Measured properties

formula & method & unit cell volume [Å³] \\
\hline
AlFe2B2 (Cmmm, 10 atoms per cell, powder X-ray diffraction) & experiment & 92.47 \\
AgBr (rock salt, Fm-3m, 8 atoms per cell, 298 K) & experiment & 190.6 \\
AmP (NaCl type, Fm-3m, 8 atoms per cell) & experiment & 186.3 \\
CaF2 (cubic, Fm-3m, 12 atoms per cell, 300 K) & experiment & 163 \\
HfSiO4 (I41/amd, 24 atoms per cell, diffraction) & experiment & 257.6 \\
Mn2Nb (C14, P63/mmc, 12 atoms per cell, powder, second phase present, XRD Rietveld) & experiment & 165.7 \\
RbBr (Fm-3m, Z = 4, 298 K) & experiment & 322 \\
Sr2InPt2 (C2/c, 20 atoms per cell, diffraction) & experiment & 497.2 \\